Computed values

- HfMoSi in Pnma: r2SCAN meta-GGA mean coefficient of linear thermal expansion at 1000 K 6.9 ppm/°C, mean coefficient of linear thermal expansion at 1300 K 7.0 ppm/°C
- lutetium nickelate perovskite in P21/c: r2SCAN+U mean coefficient of linear thermal expansion at 1000 K 10.5 ppm/°C, mean coefficient of linear thermal expansion at 1300 K 10.6 ppm/°C
- karrooite (magnesium dititanate) in Cmcm: r2SCAN meta-GGA mean coefficient of linear thermal expansion at 200 K 5.3 ppm/°C, mean coefficient of linear thermal expansion at 300 K 7.0 ppm/°C, mean coefficient of linear thermal expansion at 400 K 8.0 ppm/°C, mean coefficient of linear thermal expansion at 500 K 8.5 ppm/°C, mean coefficient of linear thermal expansion at 700 K 9.0 ppm/°C, mean coefficient of linear thermal expansion at 1000 K 9.3 ppm/°C; vs lab value: linear thermal expansion coefficient = 10.2 10⁻⁶/K (pseudobrookite, 298 to 873 K, in situ neutron powder diffraction)
- Hf5Al2C3 in R-3m: r2SCAN meta-GGA mean coefficient of linear thermal expansion at 100 K 4.0 ppm/°C, mean coefficient of linear thermal expansion at 200 K 5.9 ppm/°C, mean coefficient of linear thermal expansion at 300 K 6.7 ppm/°C, mean coefficient of linear thermal expansion at 400 K 7.2 ppm/°C, mean coefficient of linear thermal expansion at 500 K 7.4 ppm/°C, mean coefficient of linear thermal expansion at 700 K 7.7 ppm/°C
- La3Ta2N6 in I4/mmm: r2SCAN meta-GGA mean coefficient of linear thermal expansion at 100 K 5.3 ppm/°C, mean coefficient of linear thermal expansion at 200 K 7.2 ppm/°C, mean coefficient of linear thermal expansion at 300 K 8.1 ppm/°C, mean coefficient of linear thermal expansion at 400 K 8.6 ppm/°C, mean coefficient of linear thermal expansion at 500 K 8.8 ppm/°C, mean coefficient of linear thermal expansion at 700 K 9.1 ppm/°C
- BaAu2S2 in I41/amd: r2SCAN+rVV10 mean coefficient of linear thermal expansion at 1000 K 9.7 ppm/°C
- cristobalite-like germanium diselenide in I-42d: r2SCAN+rVV10 mean coefficient of linear thermal expansion at 1000 K 12.0 ppm/°C
- farringtonite Mg3(PO4)2 in P21/c: r2SCAN meta-GGA mean coefficient of linear thermal expansion at 1000 K 10.3 ppm/°C
- Zr6Co7Al16 in Fm-3m: r2SCAN meta-GGA mean coefficient of linear thermal expansion at 1000 K 9.3 ppm/°C, mean coefficient of linear thermal expansion at 1300 K 9.3 ppm/°C
- columbite-type calcium metaniobate: r2SCAN meta-GGA mean coefficient of linear thermal expansion at 100 K 4.3 ppm/°C, mean coefficient of linear thermal expansion at 200 K 7.2 ppm/°C, mean coefficient of linear thermal expansion at 300 K 8.5 ppm/°C, mean coefficient of linear thermal expansion at 400 K 9.2 ppm/°C, mean coefficient of linear thermal expansion at 500 K 9.6 ppm/°C, mean coefficient of linear thermal expansion at 700 K 10.0 ppm/°C
- B-V2O5 in C2/c: r2SCAN meta-GGA mean coefficient of linear thermal expansion at 1000 K 9.9 ppm/°C
- 2H-molybdenum ditelluride in P63/mmc: r2SCAN+rVV10 mean coefficient of linear thermal expansion at 100 K 6.7 ppm/°C, mean coefficient of linear thermal expansion at 200 K 8.1 ppm/°C, mean coefficient of linear thermal expansion at 300 K 8.5 ppm/°C, mean coefficient of linear thermal expansion at 400 K 8.6 ppm/°C, mean coefficient of linear thermal expansion at 500 K 8.7 ppm/°C, mean coefficient of linear thermal expansion at 700 K 8.8 ppm/°C
- CoGe2 (cobalt digermanide) in Cmce: r2SCAN meta-GGA mean coefficient of linear thermal expansion at 1000 K 13.9 ppm/°C
- cubic lanthanum oxide in Ia-3: r2SCAN meta-GGA mean coefficient of linear thermal expansion at 1000 K 8.6 ppm/°C, mean coefficient of linear thermal expansion at 1300 K 8.7 ppm/°C
- rhombohedral lanthanum gallate: r2SCAN meta-GGA mean coefficient of linear thermal expansion at 100 K 4.7 ppm/°C, mean coefficient of linear thermal expansion at 200 K 7.9 ppm/°C, mean coefficient of linear thermal expansion at 300 K 9.4 ppm/°C, mean coefficient of linear thermal expansion at 400 K 10.2 ppm/°C, mean coefficient of linear thermal expansion at 500 K 10.6 ppm/°C, mean coefficient of linear thermal expansion at 700 K 11.0 ppm/°C; vs lab value: LaGaO3 (Pnma): linear thermal expansion coefficient = 10.3 10⁻⁶/K
- ZrNi4Zn in F-43m: r2SCAN meta-GGA mean coefficient of linear thermal expansion at 1000 K 11.6 ppm/°C, mean coefficient of linear thermal expansion at 1300 K 11.7 ppm/°C
- SnGe7 in P-43m: r2SCAN meta-GGA mean coefficient of linear thermal expansion at 100 K 3.4 ppm/°C, mean coefficient of linear thermal expansion at 200 K 6.2 ppm/°C, mean coefficient of linear thermal expansion at 300 K 7.0 ppm/°C, mean coefficient of linear thermal expansion at 400 K 7.3 ppm/°C, mean coefficient of linear thermal expansion at 500 K 7.5 ppm/°C, mean coefficient of linear thermal expansion at 700 K 7.7 ppm/°C
- InGaN2 in Pmc21: r2SCAN meta-GGA mean coefficient of linear thermal expansion at 100 K 0.8 ppm/°C, mean coefficient of linear thermal expansion at 200 K 2.7 ppm/°C, mean coefficient of linear thermal expansion at 300 K 4.1 ppm/°C, mean coefficient of linear thermal expansion at 400 K 4.9 ppm/°C, mean coefficient of linear thermal expansion at 500 K 5.3 ppm/°C, mean coefficient of linear thermal expansion at 700 K 5.8 ppm/°C
- ZrCuGe2 in P4/nmm: r2SCAN meta-GGA mean coefficient of linear thermal expansion at 100 K 7.4 ppm/°C, mean coefficient of linear thermal expansion at 200 K 10.4 ppm/°C, mean coefficient of linear thermal expansion at 300 K 11.1 ppm/°C, mean coefficient of linear thermal expansion at 400 K 11.4 ppm/°C, mean coefficient of linear thermal expansion at 500 K 11.6 ppm/°C, mean coefficient of linear thermal expansion at 700 K 11.7 ppm/°C